{"compound": "FrInO2", "space_group": "I-42d", "method": "PBEsol", "static relative permittivity": 13.7}
{"compound": "BaSm2PtO5", "space_group": "P4/mbm", "method": "r2SCAN", "static relative permittivity": 23.3}
{"compound": "BaSc2Si3O10", "space_group": "P21/m", "method": "r2SCAN", "static relative permittivity": 10.2}
{"compound": "SiO2", "space_group": "Pm", "method": "r2SCAN", "static relative permittivity": 3.8, "lab value": "SiO2 (phase not stated): static permittivity 4 (298 K)"}
{"compound": "Cs3SbO4", "space_group": "Pnma", "method": "r2SCAN and r2SCAN+rVV10", "static relative permittivity": 7.9}
{"compound": "FrCs3Cl4", "space_group": "Cmmm", "method": "N12", "static relative permittivity": 6.2}
{"compound": "Na2TiO3", "space_group": "C2/c", "method": "r2SCAN", "static relative permittivity": 9.5}
{"compound": "Tl3PbBr5", "space_group": "P212121", "method": "r2SCAN and r2SCAN+rVV10", "static relative permittivity": 23.8}
{"compound": "Y7CoI12", "space_group": "R-3", "method": "r2SCAN and r2SCAN+rVV10", "static relative permittivity": 10.5}
{"compound": "Cu2ZrF8", "space_group": "I222", "method": "r2SCAN and HSE06", "static relative permittivity": 7.2}
{"compound": "CsKLi2Te2", "space_group": "P4mm", "method": "PBEsol", "static relative permittivity": 9.1}
{"compound": "Ba2MgSe2I2", "space_group": "I4/mmm", "method": "r2SCAN", "static relative permittivity": 14.5}
{"compound": "Sr2Ru7O18", "space_group": "P-1", "method": "PBEsol+U", "static relative permittivity": 27.2}
{"compound": "spinel ZnGa2O4", "space_group": "Fd-3m", "method": "LDA", "static relative permittivity": 10.6, "lab value": "static permittivity 10.5 (microwave Hakki-Coleman resonator)"}
{"compound": "KLiSi2O5", "space_group": "P21", "method": "r2SCAN", "static relative permittivity": 6.5}
{"compound": "ordered MoTe0.5S1.5", "space_group": "P3m1", "method": "r2SCAN and r2SCAN+rVV10", "static relative permittivity": 14.1}
{"compound": "tetragonal BaC2", "space_group": "I4/mmm", "method": "r2SCAN", "static relative permittivity": 10.7}
{"compound": "Ag5Co2F12", "space_group": "C2/m", "method": "PBEsol+U", "static relative permittivity": 8.0}
{"compound": "Be3CdS2Se2", "space_group": "R3m", "method": "r2SCAN", "static relative permittivity": 8.8}
{"compound": "α-CsCl", "method": "HSE06", "static relative permittivity": 9.1, "lab value": "static permittivity 7.2 (infrared reflectivity oscillator fit)"}
{"compound": "YCd2SbO6", "space_group": "R3", "method": "PBEsol", "static relative permittivity": 16.5}
{"compound": "La4Cu6MgS10", "space_group": "P-1", "method": "r2SCAN", "static relative permittivity": 18.3}
{"compound": "In2VTe4", "space_group": "P-3m1", "method": "r2SCAN+rVV10 and PBEsol+U", "static relative permittivity": 12.1}
{"compound": "Cs2Ni(NO3)4", "space_group": "P-1", "method": "r2SCAN+U and HSE06", "static relative permittivity": 4.9}